First-principles data

| Compound | Space group | expt. | Theory | Site-resolved spin magnetic moment of Cr [Bohr magnetons] |
|---|---|---|---|---|
| Br3 Cr1 | R-3 | ordered moment = 2.74 μB (rhombohedral layered, for Cr, 6 K, neutron powder diffraction) | LAK | 2.88 |
| C1 Cr2 Ga1 | P6_3/mmc | - | HSE06+D3 | 2.17 |
| Cr2 Mg1 O4 | Cmcm | Cr2 Mg1 O4 (phase not stated): ordered moment = 2.63 μB (for Cr, 4.2 K) | RPBE | 2.32 |
| NaCrSi2O6 pyroxene | - | ordered moment = 2.3 μB (for Cr) | r2SCANh | 2.42 |